Li2GeWO6 (R3) | a learned potential, harmonic, at constant volume, on a structure that the potential relaxed and DFT didn't | harmonic heat capacity at 298 K by a learned potential: 179 J/(mol K)
epsilon-TiH2 (I4/mmm) | GGA-PBEsol | lowest optical-branch frequency at the BZ center (negative for an imaginary mode): 1144 cm⁻¹ | mean linear expansion coefficient α at 300 K: 5.391 ppm/°C | mode-averaged Grüneisen parameter at T = 300 K: 1.097 | constant-pressure heat capacity at 300 K: 27.756 J/(mol K) | S at 298.15 K: 27.024 J/(mol K); vs lab value: heat capacity = 30.3 J/(mol K) (298.15 K), standard entropy = 29.7 J/(mol K) (298.15 K); TiH2 (Fm-3m): linear thermal expansion coefficient = 12.53 10⁻⁶/K (powder, 303 to 673 K, in-situ EXAFS)
chalcopyrite magnesium silicon nitride (MgSiN2) | r2SCAN, harmonic | edge wavenumber ratio ν_high/ν_low for the first gap in the r2SCAN lattice vibration spectrum (1 in the absence of a gap): 1.02 | zero-point vibrational energy (ZPVE) from the r2SCAN meta-GGA: 98.6 meV per atom | lattice vibrational entropy (r2SCAN, T = 298 K): 43.2 J/(mol K)
cesium sodium hafnium fluoride CsNaHfF6 (F-43m) | a learned potential, harmonic, on a structure that the potential relaxed and DFT didn't | first phononic band gap edge ratio from a machine-learned interatomic potential (upper/lower, 1 when there is no gap): 1.31 | ZPE (MLIP): 42.6 meV per atom | vibrational entropy at 298 K from a machine-learning potential: 276.3 J/(mol K)